YNbNi10 (space group Pmmm) | r²SCAN+SOC | μ₀M_spin 0.25 T
MgMn2Se3 (space group Immm) | r²SCAN+SOC | magnetocrystalline anisotropy constant 0.13 MJ/m³ | magneto-crystalline anisotropy energy E_MCA 0.049 meV per magnetic atom
magnesium metasilicate (space group Pbca) | DFT (r2SCAN) | high-frequency dielectric constant 2.73 | lattice contribution to the permittivity ε_latt 4.19 | refractive index 1.65 | refractive index anisotropy (Δn) 0.008 | reflectivity below the band gap 0.061 | α_el 4.55 Å³ per formula unit [measured: electronic permittivity = 2.69 (along b, 60 K, polarised infrared reflectance), refractive index = 1.659 (enstatite, at 589 nm, mean index), size of the birefringence = 0.01 (enstatite, at 589 nm)]
cubic Laves phase YCo2 (space group Fd-3m), (100) surface, ending in half a plane of Co over Y | DFT (r2SCAN) | on-site magnetic moment μ of the outermost Co atoms 1.78 Bohr magnetons | on-site magnetic moment μ of the outermost Y atoms 0.30 Bohr magnetons